DFT results

monoclinic Rb2AcScS4 (rubidium actinium scandium sulfide) in No. 10 by r2SCAN+rVV10 → V/N 28.4 Å³/atom
rhombohedral BCN in No. 166 by DFT (r2SCAN) → V/N 9.6 Å³/atom
tetragonal NiSe (nickel selenide) in No. 131 by DFT (r2SCAN) → V/N 18.5 Å³/atom [expt.: NiSe (P63/mmc): volume = 15.55 Å³/atom (diffraction)]
rhombohedral Si5O25As6 in No. 148 by r2SCAN+rVV10 → V/N 13.0 Å³/atom
La3YAu4Ge4 in C2/m by hybrid DFT (HSE06) → V/N 23.3 Å³/atom
triclinic Cu3As2O8 in No. 2 by DFT (r2SCAN) → V/N 11.9 Å³/atom [expt.: Cu3As2O8 (P21/c): volume = 11.85 Å³/atom (diffraction)]
monoclinic Sn5SiGe4 in No. 8 by DFT (PBEsol) → V/N 28.2 Å³/atom
YbNi2Ge2 in I4/mmm by DFT (PBEsol) → V/N 15.6 Å³/atom